YScN$_2$ (I4$_1$/amd, #141), (110) surface plane, film thickness 13.3 Å / r2SCAN+D3(BJ)-ATM / surface electron affinity (EA): 2.29 eV
zirconium tetrafluoride (ZrF$_4$) (P2$_1$/c, #14) / diffusion Monte Carlo on cohesion (with LDA's fixed nodes, against r2SCAN) / DMC correction to the cohesive energy: 0.10 eV per atom
FeAu$_4$ (I4/m, #87) / r2SCAN / atomic volume: 16.7 Å^3/atom
PtSnS$_2$Te$_2$ (P3m1, #156) / LDA (remark: doubtful: it relaxed to a cell whose proportions differ from the given one's by over 8%) / density of electronic states g(E) within roughly 0.2 eV on either side of the Fermi level: 0.384 states/eV per atom
Pm-3m YPt3(100) on Fm-3m Ni(110), fit 3 / r2SCAN+rVV10 / interface separation energy: 4.06 J/m² / d$_{min}$ (film–substrate): 2.41 Å / Φ(YPt$_3$) − Φ(Ni): 0.874 eV
Rh$_2$MoO$_6$ (P4$_2$/mnm, #136) / r2SCANh / atomic volume: 10.6 Å^3/atom; vs observed: volume 10.68 Å³/atom (diffraction)
zinc germanate (Zn$_2$GeO$_4$) (R$\bar{3}$, #148), absolute temperature 600 K / r2SCAN / phonon thermal conductivity along the a axis: 2.0 W/m-K / lattice thermal conductivity along the b axis: 2.0 W/m-K / LTC along the c-axis: 3.5 W/m-K
CsNa$_2$P (Pmmn, #59) / SOGGA11-X / theoretical bandgap energy: 2.24 eV
rhombohedral holmium oxyfluoride, absolute temperature 300 K / r2SCAN / phonon thermal conductivity along the a axis: 7.5 W/m-K / lattice thermal conductivity along the b axis: 7.5 W/m-K / LTC along the c-axis: 5.1 W/m-K
Sr$_2$Pd$_3$Zn$_4$Al (P$\bar{4}$m2, #115) / r2SCAN / electric field gradient (EFG) V$_{zz}$ at strontium nuclei: 2.13 ×10²¹ V/m² / strontium electric field gradient (EFG) asymmetry parameter: 0.01 / Sr quadrupolar coupling constant C$_Q$ (absolute value): 15.7 MHz / highest zero-field quadrupole resonance frequency of the Sr nuclei: 2.62 MHz / electric field gradient (EFG) V$_{zz}$ at aluminum nuclei: -0.90 ×10²¹ V/m² / aluminum electric field gradient (EFG) asymmetry parameter: 0.00
Na$_2$TlMoF$_6$ (P2$_1$/c, #14) / r2SCAN+U shifted to the HSE06 gap / threshold energy for direct absorption of 1 per micrometer: 3.57 eV / theoretical offset of the absorption onset above the band gap: 0.38 eV / threshold energy for direct absorption of 10 per micrometer: 5.47 eV / absorption coefficient at 589 nm from direct transitions: 0.00 per μm / ideal solar conversion efficiency of a 0.5 micron thick PV cell without phonon-assisted absorption: 1.0 %
Cs$_2$KCoF$_6$ (Immm, #71), (101) surface plane, terminated by a half-occupied layer of K over Cs / r2SCAN+U / scalar surface stress ½ Tr f (positive if tensile): 0.3 N/m
MoAu$_4$Ni$_3$ (I4/mmm, #139), external pressure of 6 GPa / PBEsol / lattice parameter a: 3.832 Å / lattice parameter c: 15.13 Å / crystal density: 15.85 g/cm³ / ⟨d$_{NN}$⟩: 2.648 Å / Au-site bond length averaged over the 12 nearest neighbours: 2.698 Å
orthorhombic MnNiGe (Pnma, #62) / r2SCAN / largest atom-resolved magnetic moment: 3.53 μB / saturation magnetization: 0.98 T / abs(P(E$_F$)): 3 % / ferromagnetic stabilization energy relative to the lowest competing magnetic order: 5.5 meV per magnetic atom
monoclinic zirconia, Sr replacing Zr / PBE0 (remark: the host may rearrange around Sr_Zr(0)) / trap level E$_t$ − E$_v$ (0/2-): 1.67 eV
LaScZrIr$_2$ (I$\bar{4}$m2, #119) / r2SCAN / DOS at the Fermi level (SOC included): 0.66 per eV per atom / spin-orbit-corrected cohesive energy E$_{coh}$: 6.10 eV per atom
CaGa$_2$Se$_2$S$_2$ (Cccm, #66), electrons / r2SCAN+SOC / maximum power factor divided by relaxation time at 300 K: 7.9 ×10¹⁰ W/(m K² s) / maximum power factor divided by relaxation time at 600 K: 21 ×10¹⁰ W/(m K² s) / maximum power factor divided by relaxation time at 900 K: 32 ×10¹⁰ W/(m K² s)
CaCrO(PO$_4$) (C2/c, #15) / r2SCAN+U / bulk elastic modulus: 128 GPa
Rb$_2$Te$_3$ (Pnma, #62), Sb replacing Te, Wyckoff 4c, x = 0.38, y = 0.25, z = 0.17 / r2SCAN+rVV10 with HSE06 band edges / zero-phonon line (ZPL) for hole capture at q = -1: 0.97 eV / E$_{rel}$ (h⁺ capture at q = -1): 0.22 eV / average phonon energy for hole capture in charge state -1: 12 meV / Huang–Rhys factor S (lower bound, hole capture, q = -1): 18.4 / classical activation energy for non-radiative capture of a hole by the defect with charge -1: 0.63 eV / luminescence band maximum for radiative capture of a hole by the defect with charge -1: 0.75 eV
Y$_2$Sc$_4$Au$_3$C$_3$ (C2/c, #15) / r2SCAN / ρλ along the worst axis: 29.5 ×10⁻¹⁶ Ω m² / current spin polarization: -3 %
Mn$_3$In$_2$Br$_8$ (C2/m, #12) / HSE06 / size of the largest magnetic moment inside any manganese atomic sphere: 4.55 μB
MnPd5Ge (P4/mmm) / r2SCAN / logarithmic derivative of the magnetic moment with respect to volume: 0.24 / bulk modulus (K): 157 GPa
delafossite CuScO2 (R-3m) / HSE06 / bulk elastic modulus: 147 GPa
Ca$_3$Cu$_2$Zn$_2$As$_4$ (P$\bar{3}$m1, #164), Cu monovacancy / HSE06 / trap level E$_t$ − E$_v$ (0/-): 0.00 eV / trap depth E$_c$ − E$_t$ (0/-): 0.67 eV
Nb$_6$MnSn (Pm$\bar{3}$, #200) / r2SCAN / saturation magnetization: 0.089 T / spin polarization at E$_F$: 56 %
TaMnFeGe (F-43m) / r2SCAN / average partial charge on tantalum by Bader partitioning: 1.01 e / average partial charge on manganese by Bader partitioning: -0.19 e / average partial charge on iron by Bader partitioning: -0.45 e / average partial charge on germanium by Bader partitioning: -0.36 e
double perovskite NaCa$_2$IO$_6$, F replacing O, position 4e, fractional coordinates 0.26, 0.73, 0.43, with the crystal's decomposition phases as atomic reservoirs / r2SCAN with HSE06 band edges / defect formation energy of the +1 charge state for E$_F$ at the valence band edge: -0.96 eV / defect formation energy of the 0 charge state for E$_F$ at the valence band edge: 2.03 eV / defect formation energy of the -1 charge state for E$_F$ at the valence band edge: 5.39 eV
Y$_2$C$_3$N$_6$ (C2/m, #12), +2.4% equibiaxial strain in (001), other strain components zero / PBEsol / total energy per atom referenced to zero strain: 8.551 meV per atom / average in-plane stress (σ$_{xx}$ + σ$_{yy}$)/2 (tensile > 0): 4.342 GPa
Rb$_2$Pb(CO$_3$)$_2$ (R$\bar{3}$m, #166) / r2SCAN+SOC / energy separation of the spin-split valence bands: 0.00 meV / k-linear spin-splitting coefficient of the valence band: 0.00 eV Å / spin splitting Δ$_{CB}$: 0.00 meV / coefficient α of the linear-in-k spin splitting in the conduction band: 0.00 eV Å
CrNi6Au (P4/mmm) / r2SCAN / theoretical band-gap energy (incl. SOC): 0.00 eV
MgS$_{1-x}$Te$_x$ (x = 0.1875)/Hg$_x$Cd$_{1-x}$S (x = 0.5625) heterostructure, coherently strained to (110)-oriented InP / HSE06+SOC / band offset CBM(Hg$_{0.5625}$Cd$_{0.4375}$S) − CBM(MgS$_{0.8125}$Te$_{0.1875}$): -1.910 eV / band offset VBM(MgS$_{0.8125}$Te$_{0.1875}$) − VBM(Hg$_{0.5625}$Cd$_{0.4375}$S): -0.082 eV / theoretical energy gap of MgS$_{0.8125}$Te$_{0.1875}$: 3.035 eV / theoretical energy gap of Hg$_{0.5625}$Cd$_{0.4375}$S: 1.044 eV
ThWO$_4$(TeO$_3$) (P2$_1$/c, #14), absolute temperature 600 K / r2SCAN / single-grain lattice thermal conductivity κ$_l$ (a axis, 100 nm grain): 1.7 W/m-K / lattice thermal conductivity along the b axis within a single 100 nm grain: 1.1 W/m-K / lattice contribution to the thermal conductivity along c within one grain of size 100 nm: 0.96 W/m-K